Crystal; Symmetry; Method; Result; experiment
CuSe₃Br; Pmna; revTPSS; "cell length a 14.344 Å; b lattice parameter 4.665 Å; c-axis lattice parameter 7.616 Å"; a = 14.363, b = 4.488, c = 7.696 Å (diffraction, on the paper's own axes)
SrMg₄Ga₂; Cmmm; r²SCAN; "cell length a 4.558 Å; b lattice parameter 16.00 Å; c-axis lattice parameter 4.556 Å; volumetric mass density 3.242 g/cm3; mean nearest-neighbour distance 2.809 Å; shortest nearest-neighbor distance 2.516 Å"; -